Task: estimate the r2SCAN + spin-orbit coupling result for electrons in SrPt4As6 (C2/c) (remark: The undoped crystal's own electrons and holes change the coefficient by 10 μV/K or more up to 10¹⁹ per cm³ at 600 K and up to 10¹⁹ at 900 K, and the second set's often at heavier doping and lower temperature too. Those values hang on the gap, and on giving electrons and holes the same relaxation time. r2SCAN usually makes a gap too narrow. HSE06 gives these bands a gap of 0.49 eV).
Answer: Seebeck coefficient at 300 K (doping 1e+18 per cm³) -420 μV/K, Seebeck coefficient at 300 K (doping 1e+19 per cm³) -230 μV/K, Seebeck coefficient at 300 K (doping 1e+20 per cm³) -79 μV/K and Seebeck coefficient at 300 K (doping 1e+21 per cm³) -25 μV/K

Q: What does r²SCAN give for Ag1 Pd6 Pt1 (P4/mmm, tetragonal)?
A: The mean Bader basin volume (Pd) is 15.0 Å³, the mean Bader basin volume (Pt) is 16.9 Å³ and the mean Bader basin volume (Ag) is 14.9 Å³.

Q: What does PET-OMat-S (machine-learned potential) give for C4 Hf3 Ti1 (I4/mmm, tetragonal)?
A: The lowest optical phonon at the zone centre (negative if imaginary) is 152.7 cm⁻¹.

Task: estimate the r²SCAN result for Cu1 Ge1 K1 S3 (C2/c, monoclinic).
Answer: density 3.32 g/cm³, energy above competing phases 1 meV/atom and cohesive energy 3.68 eV/atom

Q: What does r²SCAN give for CeHf3O8 (P1)?
A: The calculated band gap is 2.20 eV.

Task: estimate the r2SCAN+rVV10 result for a-La0.76Ba0.18Hf0.06Ox (remark: a learned potential made the glass).
Answer: Cahill-Pohl minimum thermal conductivity at 300 K 0.62 W/(m K), Cahill-Pohl minimum thermal conductivity at high temperature 0.65 W/(m K), longitudinal speed of sound 4.00 km/s and transverse speed of sound 2.04 km/s

Q: What does r2SCAN+rVV10 give for arsenic monosulfide (AsS) (Pbcn, orthorhombic)?
A: The gap slope with pressure is -114 meV/GPa, the calculated gap slope with log volume is 2.54 eV, the calculated least direct gap slope with log volume is 2.34 eV and the hydrostatic bulk modulus is 22.2 GPa.
As measured, AsS (P21/c) has a bulk modulus of 10.5 GPa (single crystal, hydrostatic single-crystal X-ray diffraction to 5.4 GPa).

Task: estimate the r²SCAN result for O2 Se2 Sn1 Sr2 (C2/m, monoclinic).
Answer: shear modulus 28.6 GPa, Young's modulus 73.4 GPa, Poisson ratio 0.29, density 5.33 g/cm³, hydrostatic bulk modulus 56.3 GPa and universal anisotropy index 0.80

Task: estimate the r²SCAN result for B1 Ir3 Mg1 (P-62m, hexagonal).
Answer: resistivity times mean free path along worst axis 31.5 ×10⁻¹⁶ Ω m²

Q: What does r²SCAN give for In1 Mg2 Ru1 (Imm2, orthorhombic) (remark: metallic, and in good metals electrons carry most of the heat)?
A: The electronic thermal conductivity by Wiedemann Franz at 300 K is 22 W/(m K), the bulk over shear modulus is 1.51, the longitudinal sound speed is 5.15 km/s, the transverse sound speed is 3.05 km/s, the mean sound speed is 3.38 km/s, the Debye temperature is 387 K and the minimum lattice thermal conductivity is 0.93 W/(m K).

Q: What does evGW0@PBEsol give for Ca2 I1 O6 Tl1 (R3, rhombohedral)?
A: The calculated smallest direct gap is 4.637 eV.

Task: estimate the r2SCAN+rVV10 result for a film of rhombohedral Sb(0001) on cubic CoGa(110).
Answer: work of separation 1.32 J/m², shortest distance across 2.44 Å and contact potential -0.784 eV